DFT results

Task: estimate the r2SCAN result for monoclinic Ag3In2O12P3 (C2/c, no. 15).
Answer: calculated E_gap 1.67 eV

Q: What does HSE06 give for orthorhombic Ni2Sn2VY (Pmn2_1, no. 31)?
A: The calculated E_gap is 0.54 eV.

Task: estimate the evGW@r2SCAN result for cubic Pb7Se8Sn (Fm-3m, no. 225) (remark: doubtful: the gap is so narrow that the bands may be crossed or inverted).
Answer: calculated E_gap 0.07 eV

Task: estimate the r2SCAN result for orthorhombic Au2GeMgSr (Imm2, no. 44).
Answer: calculated E_gap 0.00 eV

Task: estimate the DD-RSH-CAM result for MgGa2As2O7 (R32).
Answer: calculated E_gap 6.86 eV

Q: What does r2SCAN give for cubic AlCHo3 (Pm-3m, no. 221) (remark: 4f levels left out)?
A: The calculated E_gap is 0.00 eV.

Task: estimate the r2SCAN result for tetragonal Ir4PdTi5 (P4/mmm, no. 123).
Answer: calculated E_gap 0.00 eV

Q: What does rVV10 give for a freestanding sheet of monoclinic ClCuSeTe (P2_1/c, no. 14) (number of layers: 2)?
A: The calculated E_gap is 0.76 eV.

Task: estimate the r2SCAN+U result for rhombohedral Mo2O3 (R-3c, no. 167).
Answer: calculated E_gap 3.40 eV

Q: What does HSE06 give for monoclinic Br2CuFK (P2_1/m, no. 11)?
A: The calculated E_gap is 2.18 eV.

Q: What does HSE06 give for BiSF (P63/mmc)?
A: The calculated E_gap is 1.92 eV.

Q: What does HSE06 give for HgBe3I6 (R-3)?
A: The calculated E_gap is 3.41 eV.

Q: What does HSE12s give for the (110) surface of Zr2Al3 (P4/m) (14.0 Å film)?
A: The calculated E_gap is 0.00 eV.

Q: What does HSE06 give for monoclinic AlB3CoHO8 (P2_1/m, no. 11)?
A: The calculated E_gap is 4.18 eV.

Task: estimate the WC result for β-GeTe (at 8 GPa).
Answer: calculated E_gap 0.00 eV
Experiment gives GeTe (distorted rock salt, R3m) at ambient pressure a band gap of 0.6 eV.

Task: estimate the optPBE-vdW result for orthorhombic Mg3Se4Zn (Amm2, no. 38) (-1% equibiaxial strain in (010)).
Answer: calculated E_gap 2.06 eV